1. EuRh2P2 (space group I4/mmm): r2SCAN density 7.92 g/cm³, energy above competing phases 68 meV/atom, cohesive energy 5.06 eV/atom, states at Fermi level 0.54 per eV per atom
2. ScAlTe₂Cl₂ (space group P3m1, no. 156): r²SCAN+D4 formation energy -1.45 eV/atom
3. NaAgF4 (space group I4/mcm): r²SCAN+rVV10 density 4.46 g/cm³, energy above competing phases -96 meV/atom, cohesive energy 3.22 eV/atom [experiment: density = 4.23 g/cm³ (KBrF4 type, powder, X-ray density)]
4. HfZrW2N4 (space group P-3m1), 1 + 1 superlattice: PBE volume 11.1 Å³/atom
5. cubic Rb₂Se, at p = 2 GPa: HSE06@PBE calculated smallest direct gap 3.296 eV
6. wurtzite BeO, at p = 3 GPa: TASK calculated band gap 10.03 eV [experiment: BeO (P63mc) at ambient pressure: band gap = 10.6 eV]
7. GdCoC₂ (space group Amm2, no. 38): r2SCAN density 8.15 g/cm³, energy above competing phases 14 meV/atom, cohesive energy 6.33 eV/atom, states at Fermi level 0.32 per eV per atom
8. ZrTi₂S₆ (space group P2₁/m, no. 11): HSE06 calculated least direct gap 1.13 eV
9. TlLaMnO₄ (space group P4/nmm, no. 129): r²SCAN+rVV10 (remark: the magnetic order is undecided) magnetic moment 0.43 μB/atom
10. SbBN₂ (space group P4̄m2, no. 115): PBEsol density 6.438 g/cm³, mean distance to the nearest neighbour 1.785 Å, lattice constant a 2.823 Å, lattice constant c 5.198 Å, mean distance from the Sb site to its 4 nearest neighbours 2.301 Å
11. wakefieldite (YVO₄): PBE volume 13.6 Å³/atom [experiment: volume = 13.28 Å³/atom (diffraction)]
12. Cs₂SF₆ (space group R3m, no. 160), spin polarization neglected: r2SCAN density 3.72 g/cm³, cohesive energy 3.31 eV/atom
13. Na2Ca2N (space group P-3m1): phonons alone in PBEsol, at 300 K mean free path of electrons at 300 K 26.6 nm
14. WMoCSi (space group Pmm2, no. 25): PET-OMat-S (machine-learned potential) lowest optical phonon at the zone centre (negative if imaginary) 130.7 cm⁻¹
15. alpha-Pt₂Si, ε_biax = -1% in the (001) plane: PBEsol lattice constant a 3.890 Å, lattice constant c 6.014 Å, density 15.26 g/cm³, mean distance to the nearest neighbour 2.458 Å, shortest distance from Si to its first shell of neighbours 2.458 Å, longest distance from Si to its first shell of neighbours 2.458 Å [experiment: unstrained Pt2Si (I4/mmm): a = 3.933, c = 5.91 Å, density = 16.268 g/cm³ (X-ray)]
16. Cs2Tl5SbF10 (space group P4mm): r²SCAN+rVV10 density 6.74 g/cm³, energy above competing phases 59 meV/atom, cohesive energy 3.66 eV/atom
17. NaBaMgAg (space group P4/nmm, no. 129): r2SCAN volume 33.7 Å³/atom
18. OsBeGe (space group P4/nmm, no. 129): r2SCAN formation energy 0.00 eV/atom
19. Ta₄RuC₃ (space group P3m1, no. 156): r2SCAN formation energy -0.57 eV/atom
20. WMo₃ (space group P4/mmm, no. 123): PET-OMat-S (machine-learned potential) volume 15.9 Å³/atom
21. rock-salt CsF (space group Fm-3m): LDA shear modulus (Hill average) 12.32 GPa, Young's modulus (Hill average) 33.02 GPa, elastic constant C11 69.29 GPa, elastic constant C12 16.96 GPa, elastic constant C44 7.04 GPa [experiment: shear modulus = 9.61 GPa (NaCl structure, polycrystal, 298 K, Voigt-Reuss-Hill average of single-crystal constants, from single-crystal elastic constants), Young's modulus = 25.41 GPa (NaCl structure, polycrystal, 298 K, Voigt-Reuss-Hill average of single-crystal constants, from single-crystal elastic constants), C11 = 44.06 GPa (NaCl structure), C12 = 13.8 GPa (NaCl structure), C44 = 7.58 GPa (rocksalt)]
22. Tl₄Al₃Ge₃O₁₂Cl (space group P4̄3n, no. 218): r2SCAN electronic permittivity by r2SCAN 3.03
23. ZnGeN2 (space group R-3m): PET-OMat-S (machine-learned potential) lowest optical phonon at the zone centre (negative if imaginary) 87.17 cm⁻¹
24. Na₂S₅ (space group R3̄, no. 148): r2SCAN volume 28.2 Å³/atom [experiment: Na2S5 (Pnma): volume = 23.19 Å³/atom (diffraction)]
25. Li₂CdSiO₄ (space group I4̄2m, no. 121), temperature: 300: Boltzmann equation in PET-MAD, on a structure that the potential relaxed and DFT didn't share of the lattice thermal conductivity that is tunnelling between modes at 300 K by the Boltzmann equation in a learned potential 3 %, share of the heat-carrying phonons' scattering that is by four-phonon collisions at 300 K by the Boltzmann equation in a learned potential 7 %, free path beyond which half of the heat is carried at 300 K by the Boltzmann equation in a learned potential 32.8 nm
26. SrMg2As2 (space group P-3m1): PET-OMat-S (machine-learned potential) mean lattice thermal conductivity at 300 K 5.721 W/(m K), lattice thermal conductivity across the c axis at 300 K 5.903 W/(m K), lattice thermal conductivity along the c axis at 300 K 5.358 W/(m K), mean lattice thermal conductivity at 300 K with a single isotope of each element 5.779 W/(m K)
27. AuGaAl (space group F-43m): r2SCAN volume 18.3 Å³/atom
28. CuGa₃O₅ (space group P6̄m2, no. 187): r2SCAN density 6.10 g/cm³, cohesive energy 4.72 eV/atom
29. sinoite (Si₂N₂O), at p = 4 GPa: PBEsol volume 11.6 Å³/atom [experiment: Si2N2O (Cmc21) at ambient pressure: volume = 11.70 Å³/atom (diffraction)]
30. Hf4TiN5 (space group R-3m): rSCAN density of states within about 0.4 eV of the Fermi level 0.322 states/eV per atom
31. LiBr·H₂O (space group Pmma, no. 51): r²SCAN+rVV10 lowest optical vibration at Γ 70 cm⁻¹, highest vibration at Γ, with the longitudinal shift 3553 cm⁻¹
32. LaInOI2 (space group P4/nmm): r2SCAN density-of-states mass of the electrons 2.50 mₑ, electron mass in the lightest direction 0.47 mₑ, electrons' distance to the next band at their edge 0.58 eV, density-of-states mass of the holes 3.29 mₑ, hole mass in the lightest direction 0.65 mₑ, holes' distance to the next band at their edge 0.57 eV